| Formula | Space group | Case | Theory | Remark | Result | experimental value |
|---|---|---|---|---|---|---|
| RbK2P | Fm-3m | - | PBEsol+D3(BJ)-ATM | - | mean electron mass 0.18 m_e | - |
| Na2MnCrF7 | P3121 | - | r²SCAN+U | - | effective density of valence states at 300 K 1.5e+21 per cm³; distance to the next valence band of its spin 0.00 eV; distance to the valence top of the other spin 0.00 eV | - |
| ZrMnPd6 | P4/mmm | - | DFT-PBEsol | - | lowest optical phonon at the zone centre (negative if imaginary) 84.97 cm⁻¹ | - |
| Na2Cr2SbS6 | C2/m | - | DFT (r2SCAN) | - | field gradient Vzz (Na) -0.36 ×10²¹ V/m²; field gradient's asymmetry (Na) 0.24; quadrupole coupling size (Na) 0.905 MHz; highest NQR line (Na) 0.457 MHz; field gradient Vzz (Cr) 0.87 ×10²¹ V/m²; field gradient's asymmetry (Cr) 0.33 | - |
| UMo13P9 | P-6m2 | - | DFT (r2SCAN) | - | nearest neighbours (Mo–P) 2.38 Å; nearest neighbours (U–P) 2.92 Å | - |
| Cu3MoO4 | P-1 | - | r²SCAN+U | - | shear modulus 27 GPa; Young's modulus 75 GPa | - |
| Ti4BN2 | Cmcm | - | DFT (r2SCAN) | - | states at the Fermi level 0.36 per eV per atom | - |
| Cu2MgSnTe4 | I-4 | - | HSE06 + SOC | - | undoped Seebeck coefficient (300 K) -250 μV/K; undoped Seebeck coefficient (600 K) -142 μV/K; undoped Seebeck coefficient (900 K) -84 μV/K | - |
| Lu2GeO5 | P21/c | temp. 300 K | DFT (r2SCAN) | - | lattice thermal conductivity (a) 2.9 W/(m K); lattice thermal conductivity (b) 3.7 W/(m K); lattice thermal conductivity (c) 3.1 W/(m K) | - |
| SiO2 | C2/c | - | r²SCAN + SOC | - | valence spin splitting 0.00 meV; valence spin splitting coefficient α 0.00 eV Å; conduction spin splitting 0.00 meV; conduction spin splitting coefficient α 0.00 eV Å | - |
| Gd2ZnFeO6 | R-3 | - | hybrid DFT (HSE06) | - | theoretical gap of one spin 3.85 eV | - |
| alpha-CuAlBr4 | P-42c | - | hybrid DFT (HSE06) | - | volume 31.3 Å³/atom | volume = 29.04 Å³/atom (293 K, diffraction) |
| Rb2SnO2 | P212121 | - | DFT (r2SCAN) | - | density 4.38 g/cm³; energy above competing phases -14 meV/atom; cohesive energy 3.60 eV/atom | - |
| MnPtFe6 | P-6m2 | - | MACE-MPA-0 (machine-learned potential) | - | energy of formation 0.05 eV/atom | - |
| kagome FeGe | - | aluminum incorporated on the iron sublattice (AlFe), substituted fraction x = 1/18 | PBEsol+DMFT | - | largest lasting moment of a d shell in the paramagnet 1.287 μB; largest instantaneous moment of a d shell 2.026 μB | - |
| orthorhombic ScGe2(010)/tetragonal AgAuF4(100) stack | - | - | r²SCAN+rVV10 | - | shortest distance across 1.85 Å; interface dipole -3.23 eV | - |
| Rh2InSn | I4/mmm | 119Sn Mössbauer spectrum | DFT (r2SCAN) | - | isomer shift against CaSnO3 or SnO2 (Sn) 1.45 mm/s; quadrupole splitting (Sn) 0.43 mm/s; field gradient Vzz (Sn) -5.17 ×10²¹ V/m²; field gradient's asymmetry (Sn) 0.00 | - |
| C2H3ClCu2N4S | C2/c | - | r²SCAN+rVV10 | - | volume 12.7 Å³/atom | volume = 13.33 Å³/atom (296 K, diffraction) |
| ordered InBr0.5Cl0.5 | Amm2 | - | hybrid DFT (HSE06) | - | theoretical band gap 1.28 eV | - |
| Sr2NiZnGa2 | Ibam | - | DFT (r2SCAN) | - | energy of formation -0.36 eV/atom | - |
| La5SbS4 | Immm | - | r²SCAN+rVV10 | - | colour CIELAB (L*) 51; colour CIELAB (a*) 1; colour CIELAB (b*) -6; colour CIELAB (C*) 6 | - |
| K2AcIrO6 | C2/m | - | DFT (r2SCAN) | - | net moment 0.00 μB/atom | - |
| CaLaIn2 | I4/mmm | - | DFT (r2SCAN) | - | width of hyperbolic range 0.00 eV; mean interband ε2 from 800 to 2500 nm 33 | - |
| Ca2BiF | P21/c | carbon incorporated on the bismuth sublattice (CBi), at the chemical potential limit most favorable to the defect | r²SCAN+rVV10 with HSE06 band edges | further charges may be stable | formation energy with Fermi level in mid gap 3.06 eV | - |